DFT results

[r²SCAN+rVV10 with HSE06 band edges] ZnHg3S4 (No. 215), vacancy on the Hg sublattice (remark: further charges may be stable): ε(4+/2+) − E_v = 0.28 eV, E_c − ε(4+/2+) = 0.77 eV, ε(2+/2−) − E_v = 0.49 eV, E_c − ε(2+/2−) = 0.56 eV
[r²SCAN+rVV10] monoclinic HfZrO4(001) [ferroelectric hafnia (100)] covered by orthorhombic Ni2Si(100) (remark: this method failed a lab check: work of separation): interfacial work of separation = 1.81 J/m²
[r²SCAN+U] V3Ga2O8 (No. 15): elastic tensor component C46 = 0.1 GPa
[r²SCAN] SrMgAg2 (P63/mmc): 4d-projected local density of states at the Fermi level per eV per strontium atom = 0.62, 4d-projected local density of states at the Fermi level per eV per silver atom = 0.027
[SCAN] Tl2Nb2O7 (Imma): total magnetic moment per atom = 0.00 μ_B/atom
[r²SCAN] Ca4Mg3In2 (P-3m1): shortest Mg–In bond length = 3.05 Å, shortest Ca–In bond length = 3.20 Å, shortest Ca–Mg bond length = 3.36 Å
[r²SCAN] SnPdRhLa (No. 164): interband ε_2 at 0.5 eV = 63, interband ε_2 at 0.75 eV = 22, interband ε_2 at 1 eV = 14, interband ε_2 at 1.25 eV = 17, interband ε_2 at 1.5 eV = 14, interband ε_2 at 2 eV = 11
[optB88-vdW] Zr2Ir2BiSb (P-4m2): effective mass of electrons = 0.12 m_0
[r²SCAN] Fe3HfGe2 (No. 194): 5d-projected local density of states at the Fermi level per eV per hafnium atom = 0.55, 3d-projected local density of states at the Fermi level per eV per iron atom = 0.71, 4s-projected local density of states at the Fermi level per eV per germanium atom = 0.027, 4p-projected local density of states at the Fermi level per eV per germanium atom = 0.20
[r²SCAN] Zn2TcTi3 (No. 123): 3d-projected local density of states at the Fermi level per eV per titanium atom = 0.84, 4d-projected local density of states at the Fermi level per eV per technetium atom = 0.20, 3d-projected local density of states at the Fermi level per eV per zinc atom = 0.014
[r²SCAN] CoFe5B2(017) surface (No. 59): E_surf = 2.58 J/m²
[r²SCAN+U] K2Mn3H4P4O12 (No. 166): mean Bader effective charge Q_B of K = 0.88 e, mean Bader effective charge Q_B of Mn = 1.60 e, mean Bader effective charge Q_B of H = -0.59 e, mean Bader effective charge Q_B of P = 3.66 e, mean Bader effective charge Q_B of O = -1.57 e
[r²SCAN] GaY3C3 (No. 51): mean Bader effective charge Q_B of Y = 1.75 e, mean Bader effective charge Q_B of Ga = -0.86 e, mean Bader effective charge Q_B of C = -1.46 e
[r²SCAN with HSE06 band edges] AuAsO4 (No. 15), H interstitial, reservoirs: phases into which the host would decompose: defect formation energy at mid-gap = 0.95 eV
[HSE06] Mg5STe4 (No. 160): ΔE_f = -1.11 eV per atom
[HSE06] NaFeO2 (Pna21): largest site-resolved magnetic moment = 3.74 μ_B, net magnetization = 0.00 T, energy change from FM to the most stable non-FM ordering = -282 meV per magnetic atom [lab value: ordered moment 4.2 μB (β, for Fe, 290 K); NaFeO2 (R-3m): saturation moment per atom 1.25 μB (in a saturating field, pulsed-field magnetization to 25 T)]
[HSE06] AgH3C5O3S (No. 2): calculated E_g^dir = 3.81 eV, calculated band gap including spin-orbit coupling = 3.70 eV
[r²SCAN] Cr2SrO5 (No. 11), in the unit cell of SrV2O5: D(E) averaged from about 0.4 eV below to about 0.4 eV above E_F = 0.312 states/eV per atom, spin polarization ratio near the Fermi energy = 50.01 %, highest spin moment of any atom = 1.811 μ_B
[r²SCAN] VCr2Ga (P42/mmc): atomisation energy per atom = 3.67 eV per atom, volumetric mass density = 6.91 g/cc
[r²SCAN+SOC] HfSiTe (No. 129) (remark: The undoped crystal's own electrons and holes change the coefficient by 10 μV/K or more up to 10²¹ per cm³ at 300 K, up to 10²¹ at 600 K and up to 10²¹ at 900 K, and the second set's often at heavier doping and lower temperature too. Those values, of which some even have their sign reversed, hang on the overlap, and on giving electrons and holes the same relaxation time. r2SCAN can close a real gap. HSE06 gives these bands no gap): intrinsic electrical conductivity divided by the relaxation time at 300 K = 250 ×10¹⁸ per Ω m s, intrinsic electrical conductivity divided by the relaxation time at 600 K = 250 ×10¹⁸ per Ω m s, intrinsic electrical conductivity divided by the relaxation time at 900 K = 240 ×10¹⁸ per Ω m s
[r²SCAN] CoGa2Se4 (I-4), at 600 K: κ_L,a = 4.2 W m-1 K-1, lattice thermal conductivity along [010] = 4.2 W m-1 K-1, lattice thermal conductivity κ_l in the c direction = 5.3 W m-1 K-1
[r²SCAN+rVV10] BaO (No. 194), at T = 300 K: median mean free path (MFP) of heat-conducting phonons = 33 nm, median group velocity v_g of the heat carriers = 2.2 km s⁻¹, median τ_ph (heat carriers) = 12 ps
[r²SCAN] NbRhPt4 (Cmmm): elastic tensor component C44 = 103 GPa, elastic tensor component C55 = 135 GPa, elastic tensor component C66 = 114 GPa
[HSE06] Y6RuSb2 (P-62m), (10-10) surface, 7.0 Å film: calculated energy band gap = 0.00 eV